compound, space group, system, functional, theoretical VBM–CBM gap [eV], measured
tetragonal ordered CaTe0.5Se0.5, #129, -, HSE06, 2.41, -
monoclinic Tl2TeI6, #14, -, r²SCAN+rVV10, 1.67, optical gap 1.47 eV (optical)
PtNiGeSi, Pmn21, "+3% uniaxial strain along [010], other dimensions held", PBEsol, 0.00, -
monoclinic Cu2SiSe2S, #9, -, HSE06, 1.75, -